First-principles data

r²SCAN with HSE06 band edges gives Zr incorporated on the Sr sublattice in cubic strontium titanate (under the most favorable growth conditions for the defect) (remark: further charges may be stable; The perfect crystal gains by a distortion that a defect or a carrier set off in another calculation, so it is probably unstable at 0 K, and these numbers are for the undistorted form) a formation energy ΔEf with the Fermi level at the center of the bandgap of -2.02 eV.
r²SCAN predicts that CoSi4 in P3121, #152 has an imaginary part of the dielectric constant due to interband transitions at 0.5 eV of 33, an imaginary part of the dielectric constant due to interband transitions at 0.75 eV of 36, an imaginary part of the dielectric constant due to interband transitions at 1 eV of 23, an imaginary part of the dielectric constant due to interband transitions at 1.25 eV of 25, an imaginary part of the dielectric constant due to interband transitions at 1.5 eV of 20 and an imaginary part of the dielectric constant due to interband transitions at 2 eV of 28.
r²SCAN gives TiTaSi in Fddd a net magnetic moment μ of 0.0 μB per atom.
LDA+U predicts that TaNiSr2O6 in Fm-3m, #225 has an electronic density of states near the Fermi level (within about 0.2 eV) of 0.133 states/eV per atom, a degree of spin polarisation around EF of 97.37 % and a maximum site-projected spin moment of 1.343 μ_B.
GW (G0W0 from r²SCAN) gives W3MoS8 in P-6m2 a calculated band gap Eg of 1.4 eV. In experiments on Mo0.25W0.75S2 (alloy, P63/mmc), the band gap is 2.27 eV (1 layer, 300 K, scanning tunnelling spectroscopy).
PET-OMat-S (machine-learned potential) predicts that L12 TiNi3 in Pm-3m (remark: without LO-TO splitting) has a highest-frequency Γ mode without LO–TO splitting of 271 cm^-1.
HSE predicts that the (10-10) surface plane of Ga2Ni2ScLa in P-3m1, #164 (t_film = 11.0 Å) (remark: doubtful: it includes the strain energy of another functional's geometry) has a γ_surf of 1.6 J m-2.
r²SCAN+U gives LiMnBO3 in P-6 (at 300 K) a median mean free path Λ of thermal energy carriers of 34 nm, a median velocity of the phonons responsible for heat conduction of 3.9 km s⁻¹ and a median lifetime of heat-carrying phonons of 8.2 ps.
the RPA on formation and cohesion (on r²SCAN's orbitals) gives CaCo2H6 in P6/mmm a RPA cohesive energy of 2.79 eV/atom.
r²SCAN gives Cu6GdO8Cl in Fm-3m, #225 a volume per atom of 12 Å³ per atom.
r²SCAN gives Ga2Zn8Ir in C2/m, #12 an unscreened Drude plasma frequency ħω_p of 4.79 eV, a lowest unscreened intraband plasma energy over electric-field directions of 4.11 eV, a ħω of the lowest plasmon of 14.32 eV, a solar absorptivity of the opaque material of 36 %, a visible transmittance T_vis at a film thickness of 10 nm of 15 % and a width of the energy range where the principal components of Re ε differ in sign of 0.00 eV.
r²SCAN gives Zn5Ni6Ta in Cmmm, #65 a density of states at the Fermi level of 0.39 per eV per atom.
r²SCAN gives the (001) surface plane of ThPb2S4 in I-42d, #122 a γ_surf of 0.4 J m-2.
a dielectric-dependent hybrid + SOC predicts that the junction between β-Al0.75In0.5Ga0.75O3 and β-AlGaO3 (substrate: β-Ga2O3(001)) has a band offset CBM(β-AlGaO3) − CBM(β-Al0.75In0.5Ga0.75O3) of 0.813 eV, a calculated Eg(β-Al0.75In0.5Ga0.75O3) of 4.990 eV and a calculated Eg(β-AlGaO3) of 6.044 eV.
r²SCAN predicts that V2Nb2BaO11 in R-3m, #166 has a hole effective mass in the ab plane of 1.5 m_0.
r²SCAN predicts that CoRuF6 in R-3 has a formation energy per atom of -2.1 eV/atom.
r²SCAN gives Ra5Si2N6 in P212121, #19 a net magnetic moment μ of 0.0 μB per atom.
r²SCAN + SOC gives AgInGeSe4 in I-4 an intrinsic σ/τ along the a axis at 900 K of 0.0015 ×10¹⁸ per Ω m s and an undoped electrical conductivity over relaxation time along the c axis at 900 K of 0.00092 ×10¹⁸ per Ω m s.
HSE gives Ga on La's site in amorphous La2O3 (remark: this method missed its lab check; a learned potential made the glass) a standard deviation over sites of the vertical charge transition level above the VBM, charge -1 to 0 of 0.27 eV, a standard deviation over sites of the vertical charge transition level above the VBM, charge -1 to -2 of 0.18 eV and a standard deviation over sites of the vertical charge transition level above the VBM, charge -2 to -1 of 0.12 eV.
r²SCAN+rVV10 gives HfThLa2O7 in Cmcm, #63 a net magnetic moment μ of 0.0 μB per atom.
r²SCAN gives CoMn3ZrSc in P63mc, #186 a volume per atom of 16 Å³ per atom.
r²SCAN gives TiCoNiSi in F-43m a net magnetic moment μ of 0.0 μB per atom.
MACE-MPA-0+D3(BJ) (machine-learned potential) gives a sheet of HfS2 in R-3m (3 layers) a cleavage energy Ecl of 0.4 J m-2.
r²SCAN gives W3Co20B6 in Fm-3m a PDOS(EF) of tungsten 5d orbitals per eV per atom of W of 0.65, a PDOS(EF) of cobalt 3d orbitals per eV per atom of Co of 0.93 and a PDOS(EF) of boron 2p orbitals per eV per atom of B of 0.14.